{"formula": "Co2Mo4Ta3", "sg": "P-3m1", "xc": "EAM (force field)", "elastic constant C44 [GPa]": 71.25, "Voigt-Reuss-Hill Poisson ratio ν_VRH": 0.317, "polycrystalline longitudinal elastic wave velocity v_l [km/s]": 4.918, "transverse sound velocity v_t of the polycrystalline aggregate [km/s]": 2.546, "elastic Debye temperature θ_D [K]": 340.1}
{"formula": "Cu2GeTi", "sg": "P4/mmm", "xc": "SevenNet-l3i5 (machine-learned potential)", "elastic constant C44 [GPa]": 53.38, "Voigt-Reuss-Hill Poisson ratio ν_VRH": 0.347, "polycrystalline longitudinal elastic wave velocity v_l [km/s]": 4.985, "transverse sound velocity v_t of the polycrystalline aggregate [km/s]": 2.415, "elastic Debye temperature θ_D [K]": 335.9}
{"formula": "As2In7Sb5", "sg": "R3m", "xc": "PBEsol", "elastic constant C44 [GPa]": 19.06, "Voigt-Reuss-Hill Poisson ratio ν_VRH": 0.299, "empirical-model Hv [GPa]": 3.181, "polycrystalline longitudinal elastic wave velocity v_l [km/s]": 3.606, "transverse sound velocity v_t of the polycrystalline aggregate [km/s]": 1.930, "elastic Debye temperature θ_D [K]": 200.6}
{"formula": "Co4Fe5Pd", "sg": "P4/m", "xc": "EAM (force field)", "elastic constant C44 [GPa]": 121.3, "Voigt-Reuss-Hill Poisson ratio ν_VRH": 0.340, "polycrystalline longitudinal elastic wave velocity v_l [km/s]": 5.577, "transverse sound velocity v_t of the polycrystalline aggregate [km/s]": 2.746, "elastic Debye temperature θ_D [K]": 404.5}
{"formula": "Pb3STe3Zn", "sg": "R3m", "xc": "PBEsol", "elastic constant C44 [GPa]": -0.12}
{"formula": "Fe15GaGe4", "sg": "P4/mmm", "xc": "SevenNet-l3i5 (machine-learned potential)", "elastic constant C44 [GPa]": 63.55, "Voigt-Reuss-Hill Poisson ratio ν_VRH": 0.378}
{"formula": "AgCdCuSiTe4", "sg": "I-4", "xc": "SevenNet-l3i5 (machine-learned potential)", "elastic constant C44 [GPa]": 19.99, "Voigt-Reuss-Hill Poisson ratio ν_VRH": 0.339, "polycrystalline longitudinal elastic wave velocity v_l [km/s]": 3.258, "transverse sound velocity v_t of the polycrystalline aggregate [km/s]": 1.608, "elastic Debye temperature θ_D [K]": 172.2}
{"formula": "S4VY", "sg": "I41/a", "xc": "PBEsol", "elastic constant C44 [GPa]": 16.87}
{"formula": "CoFeNi3", "sg": "R3m", "xc": "PET-OMat-S (machine-learned potential)", "elastic constant C44 [GPa]": 78.88, "Voigt-Reuss-Hill Poisson ratio ν_VRH": 0.280, "polycrystalline longitudinal elastic wave velocity v_l [km/s]": 5.746, "transverse sound velocity v_t of the polycrystalline aggregate [km/s]": 3.175, "elastic Debye temperature θ_D [K]": 474.3}
{"formula": "CrPb4", "sg": "Im-3m", "xc": "PBEsol", "remark": "not the ground state", "elastic constant C44 [GPa]": 10.22, "largest on-site spin moment [μ_B]": 3.222, "Voigt-Reuss-Hill Poisson ratio ν_VRH": 0.351, "polycrystalline longitudinal elastic wave velocity v_l [km/s]": 2.572, "transverse sound velocity v_t of the polycrystalline aggregate [km/s]": 1.233, "elastic Debye temperature θ_D [K]": 135.3}
{"formula": "Ag3S4TiTl", "sg": "P-43m", "xc": "BEEF-vdW", "elastic constant C44 [GPa]": 2.55, "Voigt-Reuss-Hill Poisson ratio ν_VRH": 0.415, "polycrystalline longitudinal elastic wave velocity v_l [km/s]": 2.764, "transverse sound velocity v_t of the polycrystalline aggregate [km/s]": 1.053, "elastic Debye temperature θ_D [K]": 117.7}
{"formula": "wurtzite cadmium monosulfide", "xc": "PBEsol", "elastic constant C44 [GPa]": 15.00, "Voigt-Reuss-Hill Poisson ratio ν_VRH": 0.371, "polycrystalline longitudinal elastic wave velocity v_l [km/s]": 4.187, "transverse sound velocity v_t of the polycrystalline aggregate [km/s]": 1.893, "elastic Debye temperature θ_D [K]": 217.9, "lab value": "C44 = 15 GPa (greenockite, 298 K), Poisson's ratio = 0.364 (isotropic average of measured elastic constants), longitudinal speed of sound = 4500 m/s, or 4.5 km/s (hexagonal, point group 6mm, single crystal, extensional mode), transverse speed of sound = 1.84 km/s (wurtzite), Debye temperature = 210 K (300 K)"}
{"formula": "S5Sr4Zn", "sg": "I4/mmm", "xc": "SevenNet-l3i5+D3(BJ) (machine-learned potential)", "elastic constant C44 [GPa]": 22.04, "Voigt-Reuss-Hill Poisson ratio ν_VRH": 0.271, "polycrystalline longitudinal elastic wave velocity v_l [km/s]": 4.946, "transverse sound velocity v_t of the polycrystalline aggregate [km/s]": 2.773, "elastic Debye temperature θ_D [K]": 313.7}
{"formula": "CaB2ZrO6", "sg": "R-3c", "xc": "MACE-MPA-0 (machine-learned potential)", "elastic constant C44 [GPa]": 28.53, "Voigt-Reuss-Hill Poisson ratio ν_VRH": 0.316, "polycrystalline longitudinal elastic wave velocity v_l [km/s]": 6.911, "transverse sound velocity v_t of the polycrystalline aggregate [km/s]": 3.587, "elastic Debye temperature θ_D [K]": 523.9}
{"formula": "Al4CuRh", "sg": "P3m1", "xc": "PET-OMAD-S (machine-learned potential)", "elastic constant C44 [GPa]": 20.48, "Voigt-Reuss-Hill Poisson ratio ν_VRH": 0.359, "polycrystalline longitudinal elastic wave velocity v_l [km/s]": 5.240, "transverse sound velocity v_t of the polycrystalline aggregate [km/s]": 2.458, "elastic Debye temperature θ_D [K]": 337.0}
{"formula": "BiCoRh2", "sg": "I4/mmm", "xc": "SevenNet-l3i5 (machine-learned potential)", "elastic constant C44 [GPa]": 51.12, "Voigt-Reuss-Hill Poisson ratio ν_VRH": 0.390, "polycrystalline longitudinal elastic wave velocity v_l [km/s]": 4.431, "transverse sound velocity v_t of the polycrystalline aggregate [km/s]": 1.879, "elastic Debye temperature θ_D [K]": 250.3}
{"formula": "As2Bi4Se3", "sg": "P-3m1", "xc": "rVV10", "elastic constant C44 [GPa]": 32.27, "Voigt-Reuss-Hill Poisson ratio ν_VRH": 0.243}
{"formula": "CrPt4AuP", "sg": "P4/mmm", "xc": "PET-OMat-S (machine-learned potential)", "elastic constant C44 [GPa]": 38.06, "Voigt-Reuss-Hill Poisson ratio ν_VRH": 0.358, "polycrystalline longitudinal elastic wave velocity v_l [km/s]": 3.915, "transverse sound velocity v_t of the polycrystalline aggregate [km/s]": 1.840, "elastic Debye temperature θ_D [K]": 246.1}
{"formula": "AlPd2Pt", "sg": "P4/mmm", "xc": "PET-OMAD-S (machine-learned potential)", "elastic constant C44 [GPa]": 90.55, "Voigt-Reuss-Hill Poisson ratio ν_VRH": 0.344, "polycrystalline longitudinal elastic wave velocity v_l [km/s]": 4.756, "transverse sound velocity v_t of the polycrystalline aggregate [km/s]": 2.320, "elastic Debye temperature θ_D [K]": 319.9}
{"formula": "CdH4K2", "sg": "I4/mmm", "case": "at the lattice parameters of K2MgH4", "xc": "SevenNet-0 (machine-learned potential)", "elastic constant C44 [GPa]": 20.42, "Voigt-Reuss-Hill Poisson ratio ν_VRH": 0.267, "polycrystalline longitudinal elastic wave velocity v_l [km/s]": 4.176, "transverse sound velocity v_t of the polycrystalline aggregate [km/s]": 2.355, "elastic Debye temperature θ_D [K]": 309.8}
{"formula": "V2FePt9", "sg": "P4/mmm", "xc": "PET-OMat-S (machine-learned potential)", "elastic constant C44 [GPa]": 119.5, "Voigt-Reuss-Hill Poisson ratio ν_VRH": 0.321, "polycrystalline longitudinal elastic wave velocity v_l [km/s]": 4.377, "transverse sound velocity v_t of the polycrystalline aggregate [km/s]": 2.247, "elastic Debye temperature θ_D [K]": 304.1}
{"formula": "CuNi2Pt3", "sg": "P4/mmm", "xc": "PET-OMat-S (machine-learned potential)", "elastic constant C44 [GPa]": 96.31, "Voigt-Reuss-Hill Poisson ratio ν_VRH": 0.334, "polycrystalline longitudinal elastic wave velocity v_l [km/s]": 4.391, "transverse sound velocity v_t of the polycrystalline aggregate [km/s]": 2.193, "elastic Debye temperature θ_D [K]": 307.8}
{"formula": "InSe3Y", "sg": "R3m", "xc": "MACE-MPA-0+D3(BJ) (machine-learned potential)", "elastic constant C44 [GPa]": 12.20, "Voigt-Reuss-Hill Poisson ratio ν_VRH": 0.296}
{"formula": "Ag5Al4", "sg": "I4/mmm", "xc": "EAM (force field)", "elastic constant C44 [GPa]": 41.35, "highest Gamma-point phonon wavenumber of the calculated cell [cm-1]": 260.4, "Voigt-Reuss-Hill Poisson ratio ν_VRH": 0.366, "polycrystalline longitudinal elastic wave velocity v_l [km/s]": 4.512, "transverse sound velocity v_t of the polycrystalline aggregate [km/s]": 2.077, "elastic Debye temperature θ_D [K]": 272.5}
{"formula": "body-centered cubic elemental potassium", "xc": "vdW-DF2", "remark": "from a calculation that gave no moduli", "elastic constant C44 [GPa]": 2.5, "elastic constant C66 [GPa]": 2.5, "lab value": "C44 = 1.88 GPa (single crystal, 298 K, adiabatic)"}
{"formula": "MnNbZn6", "sg": "P4/mmm", "xc": "SevenNet-l3i5 (machine-learned potential)", "elastic constant C44 [GPa]": 48.45, "Voigt-Reuss-Hill Poisson ratio ν_VRH": 0.365, "polycrystalline longitudinal elastic wave velocity v_l [km/s]": 4.398, "transverse sound velocity v_t of the polycrystalline aggregate [km/s]": 2.028, "elastic Debye temperature θ_D [K]": 277.4}
{"formula": "Y6In3O2", "sg": "I4/mmm", "xc": "MACE-MPA-0 (machine-learned potential)", "elastic constant C44 [GPa]": 23.02, "Voigt-Reuss-Hill Poisson ratio ν_VRH": 0.277, "polycrystalline longitudinal elastic wave velocity v_l [km/s]": 4.169, "transverse sound velocity v_t of the polycrystalline aggregate [km/s]": 2.316, "elastic Debye temperature θ_D [K]": 263.4}
{"formula": "Ag2Al3Ba", "sg": "P6/mmm", "xc": "PET-OMat-S (machine-learned potential)", "elastic constant C44 [GPa]": 43.38, "Voigt-Reuss-Hill Poisson ratio ν_VRH": 0.261, "polycrystalline longitudinal elastic wave velocity v_l [km/s]": 4.458, "transverse sound velocity v_t of the polycrystalline aggregate [km/s]": 2.534, "elastic Debye temperature θ_D [K]": 300.0}
{"formula": "Al2InPt9", "sg": "P-3m1", "xc": "PET-OMat-S (machine-learned potential)", "elastic constant C44 [GPa]": 56.13, "Voigt-Reuss-Hill Poisson ratio ν_VRH": 0.353, "polycrystalline longitudinal elastic wave velocity v_l [km/s]": 4.113, "transverse sound velocity v_t of the polycrystalline aggregate [km/s]": 1.959, "elastic Debye temperature θ_D [K]": 262.6}
{"formula": "C4GaLiN4", "sg": "P-43m", "xc": "WC", "elastic constant C44 [GPa]": 4.73, "Voigt-Reuss-Hill Poisson ratio ν_VRH": 0.445, "polycrystalline longitudinal elastic wave velocity v_l [km/s]": 4.588, "transverse sound velocity v_t of the polycrystalline aggregate [km/s]": 1.449, "elastic Debye temperature θ_D [K]": 177.8}
{"formula": "Ag4Au5Zn4", "sg": "I4/m", "xc": "PET-OMat-S (machine-learned potential)", "elastic constant C44 [GPa]": 31.76, "Voigt-Reuss-Hill Poisson ratio ν_VRH": 0.403, "polycrystalline longitudinal elastic wave velocity v_l [km/s]": 3.242, "transverse sound velocity v_t of the polycrystalline aggregate [km/s]": 1.306, "elastic Debye temperature θ_D [K]": 171.5}
{"formula": "Co2HgPt8Zn", "sg": "I4/mmm", "xc": "MACE-MPA-0 (machine-learned potential)", "elastic constant C44 [GPa]": 69.12, "Voigt-Reuss-Hill Poisson ratio ν_VRH": 0.359, "polycrystalline longitudinal elastic wave velocity v_l [km/s]": 4.130, "transverse sound velocity v_t of the polycrystalline aggregate [km/s]": 1.939, "elastic Debye temperature θ_D [K]": 262.6}